Crystal	Symmetry	System	Method	Remark	Result	lab value
(101)-oriented tetragonal yttrium orthoniobate surface	I41/a	thickness t = 4.7 Å	vdW-DF2	-	calculated smallest valence-to-conduction band gap at the same k-point 3.593 eV	bulk YNbO4 (C2/c): band gap = 4.1 eV (powder, absorption edge and luminescence excitation)
α-trimagnesium dibismuthide	P-3m1	-	vdW-DF3-opt2	-	elastic modulus C33 70.9 GPa; elastic modulus C44 14.0 GPa; elastic modulus C66 15.1 GPa	-
Nb4AlC2As	P-6m2	-	PBEsol	without LO-TO splitting	highest-frequency Γ mode without LO–TO splitting 638 cm-1	-
Be3Ta2N4	P63/mmc	-	r2SCAN	-	G 225 GPa; Young's modulus E 535 GPa	-
Y2MgPd4Ge3	P-4m2	-	r2SCAN	metallic, and in good metals electrons carry most of the heat	bulk modulus divided by modulus of rigidity 3.86; longitudinal wave speed cL 4.51 km/s; transverse speed of sound 1.98 km/s; average acoustic velocity 2.24 km/s; Debye temperature (ΘD) 252 K; lower limit of lattice thermal conductivity 0.67 W/(m K)	-
Ni5TiS2	I4/mmm	-	MACE-MPA-0 (machine-learned potential)	doubtful: it includes the strain energy of another functional's geometry	ΔEf -0.4 eV/atom	-
In3O2F5	Pnma	-	r2SCAN	-	elastic modulus c44 35.4 GPa; elastic modulus c55 75.2 GPa; elastic modulus c66 49.9 GPa	-
B5P3AsSb	R3m	Ge atom occupying a P lattice site (site 3 of 3), on 1 of 12 sublattice sites	WC	-	calculated largest spacing between adjacent energy levels near the Fermi level 0.453 eV; calculated gap between the highest occupied and lowest unoccupied levels 0.000 eV	-